Calculated properties

[r2SCAN] amorphous Co62Fe19B14Si5 (remark: a learned potential made the glass): harmonic c_V at 100 K = 0.232 J/(g K), harmonic c_V at 150 K = 0.327 J/(g K), harmonic c_V at 200 K = 0.382 J/(g K), harmonic c_V at 250 K = 0.415 J/(g K), harmonic c_V at 300 K = 0.437 J/(g K), harmonic c_V at 400 K = 0.461 J/(g K)
[r2SCAN] Y3PbC (No. 221): unscreened intraband plasma energy = 3.20 eV, energy of the lowest plasmon mode = 10.15 eV, interband absorption onset energy = 0.49 eV, absorptance averaged over the solar spectrum in the opaque limit = 55 %, VLT (10 nm film) = 30 %, average interband dielectric loss factor ε″ over the 800–2500 nm band = 12
[r2SCAN+rVV10] SnZnS2 (No. 186): mean atomic volume = 23.3 Å^3/atom
[SOGGA11] KAu (No. 63): E_form = 0.02 eV atom⁻¹
[LDA] La2AlSi (No. 38), (0 1 0) face, 9.0 Å film (remark: doubtful: it includes the strain energy of another functional's geometry): γ_surf = 1.23 J m⁻²
[r2SCAN] SrAuZn2Ga (No. 44): σ_abs/V for a small spherical nanoparticle in water at λ = 400–700 nm = 24 μm²/μm³, σ_abs/V for a small spherical nanoparticle in water at λ = 700–1350 nm = 4.2 μm²/μm³
[r2SCAN] CaGeF6 (No. 149): first-order pressure coefficient of the electronic gap = 69.9 meV/GPa, calculated ∂E_g/∂(ln V) = -3.08 eV, calculated a_V (lowest direct gap) = -3.18 eV, B = 44.0 GPa
[r2SCAN] RuAl3 (I4/mmm), (114) surface: γ_surf = 0.99 J m⁻²
[r2SCAN+U] Sr3TiTa2O9 (No. 12): DOS(E_F) (with SOC) = 0.14 per eV per atom
[r2SCAN with HSE06 band edges] α-Zn2V2O7 (No. 15), Vac_{V} center, in the growth that favours it most (remark: further charges may be stable): energy of formation for net charge +1 with the electron chemical potential at the VBM = 4.39 eV, energy of formation for net charge 0 with the electron chemical potential at the VBM = 5.65 eV, energy of formation for net charge -1 with the electron chemical potential at the VBM = 7.58 eV, energy of formation for net charge -2 with the electron chemical potential at the VBM = 10.35 eV, energy of formation for net charge -3 with the electron chemical potential at the VBM = 13.48 eV, energy of formation for net charge -4 with the electron chemical potential at the VBM = 17.46 eV
[r2SCAN+rVV10] TlSrSmBr6 (P-31c) (remark: 4f levels left out): E_hull = 65 meV/atom, D_calc = 4.49 g/cm3, SOC-corrected formation energy = -1.915 eV atom⁻¹
[r2SCAN] TlSr2AtO6 (No. 146): E_form = -1.66 eV atom⁻¹
[r2SCAN] MgRh2Se4 (No. 227): modulus of rigidity = 31.5 GPa, Young's modulus = 84.5 GPa, Poisson's coefficient ν = 0.34, D_calc = 6.06 g/cm3, B = 88.4 GPa, universal anisotropy index A^U = 0.43
[DD-RSH-CAM] Cs2RbTlPd2S4 (No. 8), +2.25% shear strain between [001] and [010]: calculated energy band gap = 2.71 eV
[r2SCAN] zircon-type ScPO4 (I41/amd): modulus of rigidity = 88 GPa, Young's modulus = 226 GPa
[r2SCAN+rVV10] C12H8CdCl2N2 (C2/c) (remark: elastically unstable): single-crystal elastic constant C44 = 3.9 GPa, single-crystal elastic constant C55 = 11.5 GPa, single-crystal elastic constant C66 = -0.2 GPa, single-crystal elastic constant C15 = 4.1 GPa, single-crystal elastic constant C25 = 2.3 GPa, single-crystal elastic constant C35 = 2.7 GPa
[r2SCAN, with independent particles] La6Ni3Pd3P16S (P-43n), gap: HSE06, wavelength: 248, period: 100, width: 30, height: 150: n (film, λ = 248 nm) = 2.35, 248 nm k value of the film = 2.20
[r2SCAN+rVV10] K4CdBr6 (No. 167): K phonon band center = 104 1/cm, Cd phonon band center = 97 1/cm, Br phonon band center = 87 1/cm
[r2SCAN] Pt2GeSi (No. 11): ε″ (interband, 3 eV) = 17, ε″ (interband, 5 eV) = 11
[HSE06 + spin-orbit coupling] Ba2Cu2HfSe5 (C2/m), holes: highest power factor normalised by the relaxation time at 300 K with a Seebeck coefficient of magnitude no less than 100 microvolts per K = 2.9 ×10¹⁰ W/(m K² s)
[PBEsol] Nb5Mo4Fe (No. 123): density of states within about 0.2 eV of the Fermi energy = 0.631 states/eV per atom, spin polarization near the Fermi level = 6.13 %, isotropic shear modulus μ (Hill approximation) = 81.05 GPa, E_VRH = 217.3 GPa, elastic tensor component C11 = 394.1 GPa, elastic tensor component C12 = 142.7 GPa
[r2SCAN] Ca2NiPd3 (R-3m): E_form = -0.58 eV atom⁻¹
[r2SCAN] Sc2InAlN4 (No. 65): calculated energy band gap = 1.34 eV
[HSE06] CaAl2SiO6 (No. 9), V_{O} center, site 4a at 0.37 0.22 0.08 (remark: further charges may be stable): ε(2+/+) − E_v = 3.96 eV, E_c − ε(2+/+) = 2.68 eV, ε(+/0) − E_v = 3.96 eV, E_c − ε(+/0) = 2.68 eV
[HSE06] Sr2CuO3 (Immm), -1% uniaxial strain along [001]: calculated energy band gap = 0.00 eV [measured: unstrained Sr2CuO3 (single-chain cuprate, Immm): band gap = 1.5 eV]
[DD-RSH-CAM] zinc-blende GaAs (F-43m), Pt on Ga's site: ZPL position for hole capture by a center of charge -1 = 0.79 eV, lattice reorganization energy λ (h⁺ capture, initial q = -1) = 0.21 eV, average phonon energy for hole capture in charge state -1 = 21 meV, lower bound to the Huang-Rhys S factor for hole capture at a centre in charge state -1 = 9.8, crossing-point barrier for nonradiative multiphonon hole capture by the center in charge state -1 = 0.42 eV, peak emission energy E_em for hole capture at charge -1 (if radiative) = 0.59 eV
[r2SCAN+rVV10 with HSE06 band edges] monolayer WSe2 on Ag(110) (remark: this method failed a lab check: a barrier's change between two contacts, against spectra): Schottky barrier height for electrons = 0.479 eV, Schottky barrier height for holes = 1.27 eV
[r2SCAN] B2AsP (P-4m2): mean Bader atomic volume of boron = 7.6 Å^3, mean Bader atomic volume of arsenic = 18.0 Å^3, mean Bader atomic volume of phosphorus = 17.3 Å^3
[HSE06 + spin-orbit coupling] CsAg3S2 (No. 12), positive charge carriers (holes): Seebeck coefficient (1e+18 cm⁻³ doping, 600 K) = 663 uV/K, Seebeck coefficient (1e+19 cm⁻³ doping, 600 K) = 465 uV/K, Seebeck coefficient (1e+20 cm⁻³ doping, 600 K) = 269 uV/K, Seebeck coefficient (1e+21 cm⁻³ doping, 600 K) = 97 uV/K
[r2SCAN] ZrMnSb2 (No. 164): average interband dielectric loss factor ε″ over the 800–2500 nm band = 18
[r2SCAN + spin-orbit coupling] YPtGe2 (No. 71) (remark: The undoped crystal's own electrons and holes change the coefficient by 10 μV/K or more up to 10²¹ per cm³ at 300 K, up to 10²¹ at 600 K and up to 10²¹ at 900 K, and the second set's often at heavier doping and lower temperature too. Those values hang on the overlap, and on giving electrons and holes the same relaxation time. HSE06 gives these bands no gap): undoped conductivity σ along lattice vector c divided by scattering time τ at 300 K = 200 ×10¹⁸ per Ω m s, undoped conductivity σ along lattice vector c divided by scattering time τ at 600 K = 200 ×10¹⁸ per Ω m s, undoped conductivity σ along lattice vector c divided by scattering time τ at 900 K = 200 ×10¹⁸ per Ω m s
[r2SCAN with HSE06 band edges] Sc2Se3 (No. 70), Co_{Sc} center, site 16g at 0.12 0.12 0.04: unpaired-spin count for q = 0 = 0.00, unpaired-spin count for q = -1 = 3, unpaired-spin count for q = -2 = 2